Calculated properties

Compound, Symmetry, Case, Method, Remark, Calculated VBM–CBM gap [eV], observed
HoN, "Fm-3m, #225", at the r2SCAN geometry, DD-RSH-CAM, 4f levels left out, 0.83, "HoN (Fm-3m): smallest direct gap = 1.48 eV (film, optical spectroscopy)"
BaPbSn, "P3m1, #156", -, hybrid DFT (HSE06), -, 0.19, -